DFT results

When CaPdAl (space group Imma, No. 74) is calculated with r2SCAN, the average volume per atom is 19 Å³ per atom.

When Mg2TcO4 (space group Imm2, No. 44) is calculated with r2SCAN, the average volume per atom is 11 Å³ per atom.

When Zr2Pd3Ag (space group P4mm, No. 99) is calculated with r2SCAN, the average volume per atom is 18 Å³ per atom.

When SrCaNI (space group P63mc, No. 186) is calculated with r2SCAN+D4, the average volume per atom is 25 Å³ per atom.

When ZrMn6Si6 (space group P6/mmm) is calculated with r2SCAN, the average volume per atom is 13 Å³ per atom.

We ran r2SCAN+SOC on LaAgSi (space group I41md) (+2.4% biaxial strain in the (001) plane) and found that its average volume per atom is 24 Å³ per atom.

When ZnSiO3 (space group Amm2) is calculated with HSE06, the average volume per atom is 13 Å³ per atom. In experiments on ZnSiO3 (C2/c), the volume is 11.05 Å³/atom (diffraction).

When Sr2Au8Bi (space group C2/m, No. 12) is calculated with r2SCAN, the average volume per atom is 22 Å³ per atom.